First-principles data

Q: What does r2SCAN+U give for AgVF₆ (space group P312)?
A: The E_f is -2.45 eV atom⁻¹.

Task: estimate the DFT (LDA) result for ordered ZnS₀.₅Se₀.₅ (space group P4̄m2) (biaxially strained by +4.5% in the (001) plane).
Answer: atomic volume 20.8 Å³ per atom

Q: What does DFT-PBE give for BPSe4 (space group I-4)?
A: The atomic volume is 23.9 Å³ per atom.

Task: estimate the G0W0 with spin-orbit coupling result for CsSnIF2 (space group Cm).
Answer: theoretical band-gap energy 5.55 eV

Task: estimate the r2SCAN+D4 result for CdB₂₆N₂₆ (space group P321).
Answer: ρ_calc 1.82 g/cm^3

Task: estimate the DFT (r2SCAN) result for oxyapatite (Ca₁₀O(PO₄)₆).
Answer: E_f -3.14 eV atom⁻¹

Task: estimate the hybrid DFT (HSE06) result for Sr₃ScP₃ (space group R3c).
Answer: theoretical band-gap energy 1.85 eV

Task: estimate the r2SCAN+U result for potassium ferrite (space group Pna2₁).
Answer: ρ_calc 3.28 g/cm^3 and decomposition energy ΔE_d (compound minus competing phases) 6 meV atom⁻¹

Q: What does DFT (r2SCAN) give for Rb₂ZnSnS₄ (space group I4̄)?
A: The E_f is -1.05 eV atom⁻¹.

Q: What does DFT-PBE give for monoclinic Cu2SiS3 (space group Cc)?
A: The E_f is -0.45 eV atom⁻¹.

Q: What does r2SCAN+rVV10 give for He₂NiO₂ (space group R3̄m)?
A: The ρ_calc is 2.62 g/cm^3, the decomposition energy ΔE_d (compound minus competing phases) is 26 meV atom⁻¹ and the cohesive energy E_c is 2.66 eV atom⁻¹.

Q: What does DFT-PBE give for ZrGa (space group I4₁/amd)?
A: The atomic volume is 19.4 Å³ per atom.
Experiment gives ZrGa (I41/amd) a volume of 19.20 Å³/atom (diffraction).

Task: estimate the DFT (r2SCAN) result for SrCrO2 (space group I-42d).
Answer: ρ_calc 5.04 g/cm^3 and cohesive energy E_c 4.95 eV atom⁻¹

Q: What does DFT (r2SCAN) give for orthorhombic TlF (space group Pbcm)?
A: The DOS effective mass of electrons m_de is 1.10 m0, the minimum directional electron effective mass is 0.33 m0, the heaviest principal electron mass is 0.52 m0, the energy separation to the next conduction band at the CBM is 0.12 eV, the valence-band DOS effective mass is 7.04 m0 and the hole effective mass in the lightest direction is 2.01 m0.

Task: estimate the Boltzmann equation in PET-MAD, on a structure that the potential relaxed and DFT didn't result for RbTiBO4 (space group P31m) (temperature: 300).
Answer: mean lattice thermal conductivity κ_L at room temperature (BTE, machine learning potential) 2.38 W m⁻¹ K⁻¹, lattice contribution to the thermal conductivity at room temperature, maximum over all directions (Boltzmann transport, machine-learnt potential) 2.92 W m⁻¹ K⁻¹, lattice thermal conductivity along the least conductive direction at room temperature (BTE, machine-learned potential) 2.11 W m⁻¹ K⁻¹, lattice thermal conductivity anisotropy ratio κ_max/κ_min at room temperature (BTE, machine-learned potential) 1.38, orientation-averaged phonon thermal conductivity at room temperature excluding phonon-isotope scattering (BTE with MLIP force constants) 2.41 W m⁻¹ K⁻¹ and avg. phonon linewidth/frequency (300 K, BTE, ML potential) 3.1 %

Q: What does HSE06@PBE give for potassium hexafluoroarsenate (space group R3̄m)?
A: The theoretical minimum direct band gap is 7.451 eV.